Simulation summary

PBEsol+DMFT gives Zr3FeAl3Si2 (P-62m, #189) an electronic heat capacity coefficient γ of 14.031 mJ/(mol K²).
PBEsol+DMFT gives TaTiN (P-3m1) an electronic heat capacity coefficient γ of 2.739 mJ/(mol K²).
PBEsol+DMFT gives NbCrP (P-62m, #189) an electronic heat capacity coefficient γ of 12.810 mJ/(mol K²).
PBEsol+DMFT predicts that ScRhPtZn (F-43m, #216) has an electronic heat capacity coefficient γ of 5.176 mJ/(mol K²).
PBEsol+DMFT gives hexagonal FeGe (P6/mmm) (-1.2% uniaxial strain along [1-100]) an electronic heat capacity coefficient γ of 49.26 mJ/(mol K²). As measured, FeGe (P213) has a Sommerfeld coefficient of 10.6 mJ/(mol K²) (at low temperatures, from the heat capacity, on single crystals).
PBEsol+DMFT gives Mo2SnB (R3m, #160) an electronic heat capacity coefficient γ of 6.456 mJ/(mol K²).
PBEsol+DMFT predicts that Ti4O (Pm-3m) has an electronic heat capacity coefficient γ of 11.265 mJ/(mol K²).
PBEsol+DMFT predicts that LaRhSi2 (Cmcm) (-1% uniaxial strain along [010]) has an electronic heat capacity coefficient γ of 5.404 mJ/(mol K²).